Computed values

Compound; Space group; System; Theory; Remark; Result; observed
VPd2Cu; P4/mmm; (110) surface, 3.8 Å film; SevenNet-0 (machine-learned potential); -; specific surface energy 1.6 J/m^2; -
As4HfLa2Sc; P2/m; -; r²SCAN; -; "5d-projected local density of states at the Fermi level per eV per lanthanum atom 0.32; 4f-projected local density of states at the Fermi level per eV per lanthanum atom 0.066; 3d-projected local density of states at the Fermi level per eV per scandium atom 0.28; 5d-projected local density of states at the Fermi level per eV per hafnium atom 0.47; 4s-projected local density of states at the Fermi level per eV per arsenic atom 0.002; 4p-projected local density of states at the Fermi level per eV per arsenic atom 0.072"; -
S3SiSn; P21/c; -; r²SCAN+rVV10; -; "maximum phonon frequency 614 cm^-1; highest zone-center longitudinal optical phonon frequency 613 cm^-1; arithmetic mean of the phonon frequencies 241 cm^-1; Debye characteristic temperature from the first moment of the phonon spectrum 463 K; widest gap in the phonon density of states 91 cm^-1; E_ZPE 44.8 meV/atom"; -
Co3Hf2Zr; Cmmm; -; r²SCAN; -; "mean Hf Bader volume 14.3 Å³; mean Zr Bader volume 14.1 Å³; mean Co Bader volume 18.0 Å³"; -
BrCl5Pb; C2/c; -; r²SCAN+rVV10; -; "distance to the convex hull 128 meV/atom; E_coh per atom 2.19 eV per atom; volumetric mass density 2.83 g/cc; formation energy with SOC -0.572 eV per atom"; -
BrCl6HOs; P1; -; r²SCAN+rVV10; -; electron effective mass 3.80 m_e; -
B2PtRh; F222; -; GGA-PBEsol; doubtful: it relaxed to a cell whose proportions differ from the given one's by over 8%; "DOS near EF (about ±0.4 eV) 0.471 states/eV per atom; highest Γ-point phonon frequency of the simulation cell 793.5 cm^-1; enthalpy of mixing ΔH_mix from the I4/mmm end members PtB and RhB 6.860 meV/atom"; -
Al5As7In3P; Pm; -; GGA-PBEsol; -; E_form -0.3 eV per atom; -
La5Zn4Ga; P4/mmm; -; r²SCAN; -; "ρ × λ (worst axis) 25.5 ×10⁻¹⁶ Ω m²; spin polarisation of the current -6 %"; -
LiMoO2; F-43m; -; phonons at Γ and the response to a field (r²SCAN); -; "static dielectric constant εs (AMSET input) 14.2; effective polar phonon energy 70 meV"; -
Ca3GeO9Si2; P-1; -; r²SCAN; -; "mean atoms-in-molecules (AIM) charge on Ca 1.64 e; mean atoms-in-molecules (AIM) charge on Ge 2.48 e; mean atoms-in-molecules (AIM) charge on Si 3.31 e; mean atoms-in-molecules (AIM) charge on O -1.56 e"; -
BaMgSe4Ti; P4/nbm; -; SevenNet-0 (machine-learned potential); without LO-TO splitting; highest-frequency Γ mode without LO–TO splitting 340 cm^-1; -
Cu3FS3Te; R3m; -; r²SCAN; signs depend on the cell's orientation; "r22^el -4.12 pm/V; r33^el -4.38 pm/V; r13^el 1.31 pm/V; r51^el 2.05 pm/V"; -
GaGe5NiY2; Amm2; -; r²SCAN with the coupling to phonons; -; electronic heat capacity coefficient calculated with r2SCAN, after any correction for spin-orbit interaction 12.08 mJ/(mol K²); -
BaGaSi2Zn; I-4m2; -; GGA-PBEsol; -; "elastic stiffness coefficient c33 119.8 GPa; elastic stiffness coefficient c44 57.40 GPa; intraband plasma frequency ωp (isotropic average) 4.505 eV; ωp (basal plane) 5.225 eV; Drude plasma frequency for light polarized along c 2.507 eV; bulk resistivity × MFP, directional mean 22.53 10⁻¹⁶ Ω m²"; -
FeSb3Zr5; P63/mcm; (10-11) surface plane, top layer Zr (out of ZrFe), then Sb, Zr, ZrSb, Zr, Sb, Zr, ZrFe, Sb, Zr, ZrSb, Zr, Sb, ZrFe, Zr, Sb, Zr, ZrSb, Zr, Sb, Zr, ZrFe and Sb and, on the other side, top layer Zr, then Fe (out of ZrFe) and Sb; r²SCAN; -; "average surface formation energy 1.53 J/m^2; azimuthally averaged mean surface stress (tensile > 0) 1.6 N/m"; -
GeNb3S6; P63/mcm; -; r²SCAN; -; "energy width ΔE of the hyperbolic window 0.01 eV; mean interband ε″ (800–2500 nm) 2.0"; -
Ta3W; Immm; -; r²SCAN; -; "thermal pressure coefficient along the a axis at 300 K 3.6 MPa/K; compressive thermal stress along b per unit temperature rise in a fixed cell at 300 K 3.6 MPa/K; thermal pressure coefficient along the c axis at 300 K 3.8 MPa/K"; -
BaSr2S3; Immm; at 300 K; r²SCAN+rVV10; -; "median mean free path Λ of thermal energy carriers 45 nm; median group speed of heat-conducting phonon modes 2.4 km/s; median heat-carrier lifetime 16 ps"; -
AsK2Mg2P; P4mm; V_Mg; r²SCAN+rVV10 with HSE06 band edges; -; no-phonon line energy for electron trapping by the defect in charge state -1 1.29 eV; -
RuSb2Zr6; P-62m; Mössbauer hyperfine parameters of 121Sb; r²SCAN; -; "Sb IS vs. InSb 2.11 mm/s; nuclear quadrupole coupling constant of antimony -0.15 mm/s; EFG tensor eigenvalue Vzz for Sb 0.35 ×10²¹ V/m²; asymmetry parameter of the electric field gradient at Sb 0.00"; -
Br6LiRb2Rh; P-3m1; -; r²SCAN; -; r2SCAN band gap before spin-orbit correction 1.67 eV; -
GeO5SrZr; C2/c; -; r²SCAN; -; "distance to the convex hull 0.0 meV/atom; E_coh per atom 6.18 eV per atom; volumetric mass density 4.87 g/cc"; -
CaRh3Zn2; P6/mmm; -; r²SCAN; -; "EFG tensor eigenvalue Vzz for Zn -7.72 ×10²¹ V/m²; asymmetry parameter of the electric field gradient at Zn 0.00; magnitude of e²qQ/h at the Zn site 22.8 MHz; highest-frequency Zn NQR line 6.83 MHz"; -
Ta4W; I4/m; (110) surface plane; r²SCAN+rVV10; -; work function Φ 4.0 eV; -
O4PSn; P21/c; -; r²SCAN; -; VB1–VB2 splitting 0.00 eV; -
AlGaSb2; R3m; -; GGA-PBEsol; -; electron effective mass 0.03 m_e; -
CuSi3Sr3Zn2; Cmcm; -; r²SCAN; -; net magnetic moment μ 0.0 μB per atom; -
3R-S2W; -; P = 0.5 GPa; rev-vdW-DF2; -; "min. optical phonon freq. at Γ (imag. as negative) 292.1 cm^-1; average lattice thermal conductivity at 300 K 120.8 W m-1 K-1; κL (⊥ c, 300 K) 179.2 W m-1 K-1; c-axis lattice thermal conductivity at 300 K 3.995 W m-1 K-1; average lattice thermal conductivity of the isotopically pure crystal at 300 K 167.1 W m-1 K-1"; S2W (P63/mmc) at ambient pressure: thermal conductivity = 53 W/(m K) (bilayer), thermal conductivity = 124 W/(m K) (in the basal plane, 295 K), thermal conductivity = 1.7 W/(m K) (along c, 295 K)
AuF12Ta2; P-1; -; r²SCAN+rVV10; -; E_form -3.0 eV per atom; -
La2Ni12Si7; P-6; -; r²SCAN; -; "CIE L* 77; redness (a*) -4; b* value 6; C* 7"; -
La6ScY5; Immm; -; r²SCAN; -; "shear modulus G 19.9 GPa; E 49.4 GPa; Poisson's coefficient ν 0.24; volumetric mass density 5.31 g/cc; incompressibility K 32.1 GPa; Ranganathan–Ostoja-Starzewski anisotropy index 2.3"; -